Reported measurements

ZrCr2 (C15, Fd-3m, Z = 8, baked, X-ray diffraction) was studied experimentally, and its unit cell volume equals 371.7 Å³. As measured, FeRh (Pm-3m, 2 atoms per cell, 295 K) is found to have a unit cell volume of 26.62 Å³. As measured, C6H7O3NS (P21/c, Z = 4, 120 K, diffraction) is found to have a unit cell volume of 681.5 Å³. As measured, Ca2ZnSi2O7 (hardystonite, P-421m, Z = 2) is found to have a unit cell volume of 307.3 Å³. As measured, MnO (NaCl type, Fm-3m, Z = 4, 298 K, neutron diffraction) is found to have a unit cell volume of 86.94 Å³. As measured, YC2 (I4/mmm, 6 atoms per cell) is found to have a unit cell volume of 82.75 Å³. Ho(OH)3 (hexagonal, P63/m, Z = 2) was studied experimentally, and its unit cell volume equals 120.1 Å³. Co3Sb4(OF)6 (I-43m, Z = 2) was studied experimentally, and its unit cell volume equals 546.5 Å³.